DFT results

crystal; symmetry; system; lab value; functional; remark; result
1T-SnSe2; P-3m1; -1.5% biaxial strain in the (0001) plane; -; PBE+D3(BJ); -; strain normal to the (0001) plane 1.592 %
2H-SnS2; P-3m1; +1% biaxial strain in the (0001) plane; unstrained SnS2 (P-3m1): band gap = 2.14 eV (300 K, optical absorption); PBE0@PBE; -; computed band gap 2.6 eV
Br1 Mg5 N3; P-6m2; -; -; DFT (r2SCAN); -; "density 3.06 g/cm³; cohesive energy 3.63 eV/atom"
MoAlB MAB phase; Cmcm; -; -; PET-OMAD-S (machine-learned potential); without LO-TO splitting; highest zone-center phonon frequency 753 cm⁻¹
ZrB2; P6/mmm; on the lattice of TaB2; -; DFT (r2SCAN); -; resistivity times mean free path, ρλ (along c) 25.17 10⁻¹⁶ Ω m²
Ga2 H1 Se2 Si1; P-3m1; -; -; r2SCAN+rVV10; -; volume 22 Å³ per atom
Na2 Nb4 O11; Cmm2; -; Na2 Nb4 O11 (C2/c): band gap = 3.6 eV (powder); DFT (r2SCAN); -; computed least direct gap 2.66 eV
B2 Mg2 Pd1; P-6m2; -; -; DFT (r2SCAN); -; "density 4.77 g/cm³; energy above competing phases 102 meV/atom; cohesive energy 4.27 eV/atom; states at Fermi level 0.28 per eV per atom"